| crystal | symmetry | case | measured | method | remark | calculated VBM–CBM gap [eV] |
|---|---|---|---|---|---|---|
| Zr2O(PO4)2 | Cmce | - | - | HSE06 | - | 6.03 |
| CuC₁₀N₂H₆I₄Cl₂ | P1̄, No. 2 | - | - | r²SCAN+rVV10 | - | 1.32 |
| Cs3Na(CO3)2 | P-3m1 | - | - | HSE06 | - | 5.14 |
| full-Heusler TaFe2Al | Fm-3m | +1.6% biaxial strain in the (110) plane | - | HSE06 | - | 1.55 |
| BaCu₄S₄ | I4/m, No. 87 | - | - | HSE06 | - | 0.00 |
| GdSb₂O₄I | P4/mmm, No. 123 | - | - | r2SCAN | - | 0.99 |
| rock-salt AgCl | Fm3̄m, No. 225 | (001) facet, 13.6 Å thick | bulk AgCl (Fm-3m): band gap = 3.25 eV (indirect) | PBEsol | - | 0.79 |
| Zr₆Al₂PN | C2/m, No. 12 | - | - | HSEsol | - | 0.00 |
| P₂Te₂O₉ | Cc, No. 9 | - | band gap = 4.3 eV | GW (G0W0 from r²SCAN) | - | 6.03 |
| BaSe | Pm3̄m, No. 221 | - | BaSe (Fm-3m): band gap = 3.7 eV | MS-B86bl | - | 1.67 |
| Ba₇Fe₅Ge₂O₂₀ | R3̄m, No. 166 | - | - | HSE06 | - | 0.00 |
| RuSbO₄ | I4₁md, No. 109 | - | - | r2SCAN | - | 0.39 |
| tetragonal zircon BiVO4 | I41/amd | - | - | HSE06 | - | 3.74 |
| LiTl₂PdF₆ | I4/mmm, No. 139 | - | - | HSE06 | - | 2.19 |
| Ba2SrCaSe4 | P2/m | - | - | HSE06 | - | 2.76 |
| Ca2MnS3 | Pnma | - | - | r2SCAN | - | 2.11 |
| TbErAg₂S₄ | Cmm2, No. 35 | - | - | HSE06 | 4f levels left out | 2.22 |
| Tl2UI4F2 | C2/m | - | - | HSE06 | - | 3.16 |
| HfTi3O8 | P-1 | - | - | GW (G0W0 from r²SCAN) | - | 4.15 |
| ZnO | I4cm, No. 108 | - | ZnO (phase not stated): band gap = 3.2 eV (near room temperature) | HSE06 | - | 2.63 |
| ordered LiMg₀.₅Cd₀.₅As | P4̄m2, No. 115 | - | - | DD-RSH-CAM | - | 1.69 |
| ScBi₃Se₆ | R3m, No. 160 | - | - | LDA | - | 0.60 |
| Gd₂Cu(SO₄)₂(TeO₃)₂ | P1̄, No. 2 | - | - | r²SCAN+U | - | 2.46 |
| InSnICl₂ | P1, No. 1 | - | - | HSE06 | - | 2.63 |